Simulation summary

Bi17W3O33 (P1) | r²SCAN+U | hole effective mass along a direction 6° from [10−1]: 2.0 m_0 | hole effective mass along a direction 11° from [111]: 10 m_0 | hole effective mass along a direction 10° from [1−11]: 24 m_0
SbNS2Cl6 (Immm) | r²SCAN+rVV10 | effective mass of holes in the b direction: 1.3 m_0 | effective hole mass parallel to a: 1.3 m_0 | m*h,∥c: 2.8 m_0
Tl2ScInF6 (R-3) | r²SCAN | effective mass of holes in the a–b plane: 2.8 m_0 | m*h,∥c: 1.8 m_0
InGa3N4 (Cm) | r²SCAN | effective mass of holes in the b direction: 0.49 m_0 | m*h,∥c: 2.0 m_0 | mh* (⊥ bc plane): 2.7 m_0
ilmenite-type MnSnO3 (R-3) | r²SCAN+U | effective mass of holes in the a–b plane: 6.5 m_0 | m*h,∥c: 2.1 m_0
Rb2CdSnCl6 (R-3) | r²SCAN+rVV10 | effective mass of holes in the a–b plane: 0.83 m_0 | m*h,∥c: 0.87 m_0
C14H11ClO2 (P-1) | r²SCAN+rVV10 | effective mass of holes in the b direction: 7.9 m_0
Rb2TcBr5Cl (I4mm) | r²SCAN+rVV10 | effective mass of holes in the a–b plane: 1.5 m_0 | m*h,∥c: 3.5 m_0
CsPuH2Cl8 (P-1) | r²SCAN+rVV10 | hole effective mass mh* at 19° from [001]: 18 m_0 | valence-band hole effective mass at an angle of 8° to the reciprocal axis a*: 46 m_0
Cd3TeS2 (Fdd2) | r²SCAN+rVV10 | m*h,∥c: 0.69 m_0 | effective hole mass parallel to a: 0.69 m_0 | effective mass of holes in the b direction: 1.9 m_0
C8H9NOS (P-1) | r²SCAN+rVV10 | hole effective mass mh* at 8° from [001]: 1.8 m_0 | effective mass of holes at 11° to the ac-plane normal: 9.0 m_0 | hole band mass in a direction inclined at 13° to [100]: 16 m_0
K2(PF6)Br (C2/m) | r²SCAN | effective mass of holes in the b direction: 32 m_0 | hole band mass in a direction inclined at 6° to [100]: 34 m_0
TlCuSbBr6 (C2) | r²SCAN+rVV10 | hole effective mass along a direction 8° from [10−1]: 1.1 m_0 | effective mass of holes in the b direction: 4.9 m_0 | hole effective mass along a direction 12° from [101]: 6.1 m_0
CoTaTe2 (P3m1) | r²SCAN+rVV10 | effective mass of holes in the a–b plane: 2.0 m_0 | m*h,∥c: 0.81 m_0
WMo3Te2Se6 (P3m1) | r²SCAN+rVV10 | effective mass of holes in the a–b plane: 0.64 m_0
Zr2OsPtSb2 (I-42d) | r²SCAN | effective mass of holes in the a–b plane: 0.93 m_0 | m*h,∥c: 3.8 m_0
Ni2Mn3Cr(PO4)6 (P1) | r²SCAN+U | hole effective mass along a direction 6° from [1−1−1]: 1.5 m_0 | hole effective mass along a direction 6° from [1−11]: 4.4 m_0 | hole effective mass along a direction 2° from [11−1]: 31 m_0
K2Sc2US6 (C2/m) | r²SCAN+rVV10 | effective mass of holes in the b direction: 13 m_0 | effective hole mass parallel to a: 18 m_0
Rb4Sm3BiSe8 (R-3m) | r²SCAN+rVV10 | effective mass of holes in the a–b plane: 1.0 m_0 | m*h,∥c: 7.2 m_0
P4N4F8 (P21/c) | r²SCAN+rVV10 | effective mass of holes at 19° to the ab-plane normal: 1.8 m_0
Li2CaZrSe4 (P2/m) | r²SCAN | effective mass of holes in the b direction: 0.57 m_0 | hole band mass in a direction inclined at 6° to [100]: 0.70 m_0 | effective mass of holes at 6° to the ab-plane normal: 1.4 m_0
Rb2AuHCl6 (I4/mmm) | r²SCAN+rVV10 | effective mass of holes in the a–b plane: 11 m_0 | m*h,∥c: 0.37 m_0
C9H7FN2O (P212121) | r²SCAN+rVV10 | effective hole mass parallel to a: 1.3 m_0 | effective mass of holes in the b direction: 36 m_0
Cs2KGaAs2 (Ibam) | r²SCAN+rVV10 | m*h,∥c: 0.90 m_0 | effective hole mass parallel to a: 1.1 m_0 | effective mass of holes in the b direction: 2.2 m_0
Tl2HgSiTe4 (I-42m) | r²SCAN+rVV10 | effective mass of holes in the a–b plane: 0.40 m_0 | m*h,∥c: 2.5 m_0
NiS6F2 (C2/m) | r²SCAN+rVV10 | hole effective mass along a direction 3° from [10−1]: 0.83 m_0 | effective mass of holes at 20° to the ab-plane normal: 2.0 m_0 | effective mass of holes in the b direction: 4.3 m_0
Gd2NF3 (C2/m) | r²SCAN | effective mass of holes in the b direction: 0.91 m_0 | m*h,∥c: 14 m_0
P (Amm2) | r²SCAN+rVV10 | effective mass of holes in the b direction: 0.43 m_0 | m*h,∥c: 0.87 m_0 | effective hole mass parallel to a: 2.5 m_0 [experiment: P (black phosphorus, Cmce): hole mass = 0.238 m_e (single crystal, cyclotron mass, field perpendicular to ac plane, 10.4 meV, cyclotron resonance); P (orthorhombic black phosphorus, Cmce): hole mass = -0.05 m_e (single crystal, along c, 5 K, ARPES)]
AlVO3 (P21/m) | r²SCAN+U | effective mass of holes in the b direction: 4.3 m_0 | effective hole mass parallel to a: 5.6 m_0
SrGa12O19 (P63/mmc) | r²SCAN | effective mass of holes in the a–b plane: 2.0 m_0
RbRh(PO4)2 (C2/m) | r²SCAN | valence-band hole effective mass at an angle of 7° to the reciprocal axis a*: 7.2 m_0 | effective mass of holes in the b direction: 8.1 m_0 | hole effective mass mh* at 7° from [001]: 35 m_0
Rb2LiAlBr6 (P-3m1) | r²SCAN+rVV10 | effective mass of holes in the a–b plane: 1.2 m_0 | m*h,∥c: 2.3 m_0